Computed values

[DFT (r2SCAN)] Ga2Pt7Co3 [No. 164]: calculated VBM–CBM gap = 0.00 eV
[DFT (r2SCAN)] Mo2V5Nb [No. 139]: calculated VBM–CBM gap = 0.00 eV
[DFT-PBEsol] MoNa2O4 [No. 227]: calculated VBM–CBM gap = 4.44 eV; vs expt.: optical gap = 4.57 eV (absorption edge from [F(R)hv]^2 plot, UV-Vis diffuse reflectance)
[hybrid DFT (HSE06)] Cs2AgNiCl6 [I4/mmm]: calculated VBM–CBM gap = 0.43 eV
[hybrid DFT (HSE06)] Zr2In2MnSe6 [No. 12]: calculated VBM–CBM gap = 0.45 eV
[HISS+SOC] Al2Cd3ZnSr2Si2 [No. 5]: calculated VBM–CBM gap = 0.00 eV
[hybrid DFT (HSE06)] ordered Mg0.5Hg0.5Se [No. 115]: calculated VBM–CBM gap = 1.51 eV
[HSE06+D3(BJ)] ScAsS4 [No. 2]: calculated VBM–CBM gap = 2.07 eV
[QSGW] Ca2HfTiO6 [I4/m], +2.4% uniaxial strain along [100]: calculated VBM–CBM gap = 5.79 eV
[hybrid DFT (HSE06)] Ge3O4, (010)-oriented film, approximately 12 Å thick, with S on the outermost O sites: calculated VBM–CBM gap = 1.65 eV
[hybrid DFT (HSE06)] Ga5InAl2As7Sb [No. 6]: calculated VBM–CBM gap = 0.42 eV
[PBEsol+D3(BJ)] Sr2Ba2AsSbCl2 [No. 10]: calculated VBM–CBM gap = 0.93 eV
[hybrid DFT (HSE06)] MoInSr2O6 [No. 14]: calculated VBM–CBM gap = 1.66 eV
[hybrid DFT (HSE06)] NaNpN2 [C2/m]: calculated VBM–CBM gap = 2.89 eV
[hybrid DFT (HSE06)] C16H10O10Zn2 [No. 2]: calculated VBM–CBM gap = 3.52 eV
[hybrid DFT (HSE06)] Zn2HgGe3I12 [No. 6]: calculated VBM–CBM gap = 1.63 eV
[HISS] Sn6SSeTe4 [No. 156]: calculated VBM–CBM gap = 0.43 eV
[GFN1-xTB (tight binding)] Cu2CdI4 [I-42m]: calculated VBM–CBM gap = 2.56 eV
[r2SCAN+rVV10] CdCaRb2Br6 [No. 14]: calculated VBM–CBM gap = 3.94 eV
[hybrid DFT (HSE06)] NbNaO3 [No. 99], strained +5.4% in shear between [001] and [110]: calculated VBM–CBM gap = 3.45 eV; vs expt.: unstrained NbNaO3 (Pbcm): band gap = 3.28 eV (approximate)
[r2SCAN+rVV10] FrCl4F [No. 12]: calculated VBM–CBM gap = 2.62 eV
[hybrid DFT (HSE06)] AlNiTa [No. 216]: calculated VBM–CBM gap = 0.21 eV
[HISS] Cu2AgIr [No. 123], P = 2.5 GPa: calculated VBM–CBM gap = 0.00 eV
[DFT (r2SCAN)] Tc4Ti4Si7 [No. 139]: calculated VBM–CBM gap = 0.00 eV
[DFT (r2SCAN)] Y3P2 [No. 62]: calculated VBM–CBM gap = 0.00 eV
[GW (G0W0@r2SCAN)] SnGa5La3O14 [No. 150]: calculated VBM–CBM gap = 5.81 eV; vs expt.: band gap = 4.6 eV (UV-vis absorption edge)
[DFT-PBEsol] ordered In0.375Ga0.625As [No. 160], ordered R3m structure with 38% unlike-atom pairs: calculated VBM–CBM gap = 0.00 eV
[hybrid DFT (HSE06)] Ga2Sb [No. 194]: calculated VBM–CBM gap = 0.00 eV
[hybrid DFT (HSE06)] Mo2TiTaP4 [No. 25]: calculated VBM–CBM gap = 0.00 eV
[GW (G0W0@HSE06)] Mg4SSe2Te [No. 42]: calculated VBM–CBM gap = 4.07 eV
[DFT (r2SCAN)] IrNbP [No. 189], at the lattice parameters of ZrIrP: calculated VBM–CBM gap = 0.00 eV
[hybrid DFT (HSE06)] HfLi4GeO6 [No. 5]: calculated VBM–CBM gap = 5.84 eV